Calculations on KAl(BH<sub>4</sub>)<sub>4</sub> (#70) with r2SCAN yield a shear modulus of 4.5 GPa, a modulus of elasticity in tension of 11.6 GPa, a Poisson's ratio (μ) of 0.31, a density ρ of 0.96 g/cc, a hydrostatic bulk modulus of 9.9 GPa and an A^U of 3.6.
Calculations on BaPb<sub>3</sub>Te<sub>4</sub> (#65) with r2SCAN + spin-orbit coupling yield a spin splitting ΔE<sub>VB</sub> of 0.00 meV, a spin-splitting coefficient α<sub>VB</sub> of 0.00 eV Å, a spin-orbit-induced spin splitting in the conduction band of 0.00 meV and a conduction-band spin-splitting coefficient α of 0.00 eV Å.
With r2SCAN, we obtain for YSc3Cu8 (P3m1) a V/N of 15 Å^3/atom.
With HSE06, we obtain for Ag3Sn2Ge3P6 (I-43m) (carriers: electrons) a HSE06 electron effective mass along the lightest direction of 0.25 m₀, a largest principal electron effective mass (HSE06) of 0.25 m₀, an assured electron DOS mass m<sub>de</sub> calculated with the HSE06 hybrid functional of 0.77 m₀, a HSE06 conduction-band complexity factor of 5.5, an assured HSE06 conduction-band complexity factor of 5.5 and a minimum vertical separation between the two lowest conduction bands near the CBM (HSE06) of 0.18 eV.
With HSE06 + spin-orbit coupling, we obtain for conduction electrons in Ge<sub>3</sub>As<sub>2</sub>Se<sub>6</sub> (#166) a thermopower at 600 K for a doping level of 1e+18 cm⁻³ of -310 μV/K, a thermopower at 600 K for a doping level of 1e+19 cm⁻³ of -372 μV/K and a thermopower at 600 K for a doping level of 1e+20 cm⁻³ of -183 μV/K.
Calculations on CuAg<sub>3</sub> (#187) with r2SCAN yield an ab-plane electron-phonon resistivity at room temperature of 4.203 micro-ohm cm, a phonon-limited resistivity along the c axis at room temperature of 4.522 micro-ohm cm, a total EPC strength λ of 0.306 and a mean free path of electrons at room temperature of 20.56 nm.
Calculations on La<sub>3</sub>MgP<sub>2</sub>N<sub>6</sub> (#164) with r2SCAN yield a hyperbolic bandwidth of 0.48 eV and a mean interband ε″ (800–2500 nm) of 4.1.
With r2SCAN, we obtain for spinel manganese thiochromite (#227) a K<sub>0</sub> of 88 GPa.
Calculations on InSiO<sub>3</sub> (#162) with r2SCAN yield a V/N of 13 Å^3/atom.
With r2SCAN, we obtain for K<sub>3</sub>Ag<sub>2</sub>PdF<sub>9</sub> (#164) a density of states effective mass for electrons of 1.7 m₀, an effective density of states in the conduction band at room temperature of 5.4e+19 cm⁻³, an energy of the next conduction band above the lowest one of 0.53 eV, an effective hole mass of 0.54 m₀, a hole density-of-states effective mass of 4.7 m₀ and an effective DOS N<sub>v</sub> (T = 300 K) of 2.6e+20 cm⁻³.
Calculations on Ni<sub>11</sub>CuSn<sub>2</sub>Te<sub>4</sub> (#99) with PBEsol yield a total magnetic moment per atom of 0.0 μB/atom.
Calculations on LiAgNpBr<sub>6</sub> (#163) with r2SCAN+U yield a formation energy relative to the convex hull of 7 meV/atom and a density ρ of 5.19 g/cc.
Calculations on KAuBr<sub>2</sub>Cl<sub>2</sub> (#15) with r2SCAN+rVV10 yield a hole eff. mass (b direction) of 0.65 m₀, a hole effective mass along the c axis of 1.9 m₀ and an effective mass of holes normal to the (100) plane of 26 m₀.
Calculations on PdF4 (Fdd2) with r2SCAN yield a single-crystal elastic constant C44 of 23.6 GPa, a single-crystal elastic constant C55 of 19.2 GPa and a single-crystal elastic constant C66 of 41.7 GPa.
Calculations on KFe<sub>10</sub>GaGe<sub>2</sub>As<sub>2</sub> (#6) with r2SCAN yield a maximum on-site magnetic moment of 2.83 Bohr magnetons, a saturation magnetization of 1.27 T, an absolute spin polarisation at the Fermi level of 24 % and a FM stabilisation energy against the most favourable competing order of 25 meV per magnetic atom.
With HSE06, we obtain for F on O's site in orthorhombic CaTiO3 (Pnma) (site 4c at 0.48 0.25 0.58) (remark: further charges may be stable; By its imaginary polar vibration the perfect crystal would distort at 0 K, and these numbers are for the undistorted form) a transition level ε(+/0) measured from the VBM of 3.92 eV and a transition level ε(+/0) measured down from the CBM of 0.00 eV.
Calculations on benitoite-type TlGe<sub>3</sub>TaO<sub>9</sub> with r2SCAN (remark: without LO-TO splitting) yield a highest optical phonon frequency at Γ of 988 cm^-1. When it is measured, the highest zone-centre phonon is 985 cm⁻¹ (powder, Raman).
Calculations on D023 MnPd3 (I4/mmm) (at 600 K) with r2SCAN yield a percentage ratio of third-order to harmonic forces under classical thermal sampling of 25, a four-phonon scattering as a percentage of all scattering of heat-carrying phonons of 13 and a percentage contribution of tunneling to thermal conductivity of 16.
With r2SCAN shifted to the HSE06 gap, we obtain for Na3ZrV2Se6 (C2/m) a principal index of refraction at λ = 589 nm with vibration direction 15° from c of 2.56, a refractive index for 589 nm light polarised at an angle of 30° to the a-axis of 2.60 and an index of refraction at 589 nm along a principal axis tilted 28° from b of 3.09.
Calculations on Mg7VO8 (Pmmm) with r2SCAN+U yield a K<sub>0</sub> of 169 GPa.
Calculations on CaGa<sub>2</sub>MoO<sub>6</sub> (#15) with r2SCAN+U yield an average molybdenum spin moment with its induced spin polarisation included of 2 Bohr magnetons.
Calculations on ditellurium pentoxide (Te<sub>2</sub>O<sub>5</sub>) (#4) with r2SCAN yield a K<sub>0</sub> of 52 GPa.
Calculations on BaEuSi (Pnma) with r2SCAN yield a total magnetic moment per atom of 0.0 μB/atom.
With r2SCAN, we obtain for PdAuIn (I4mm) a minimum palladium–indium bond distance d<sub>min</sub> of 2.80 angstrom and a minimum gold–indium bond distance d<sub>min</sub> of 2.88 angstrom.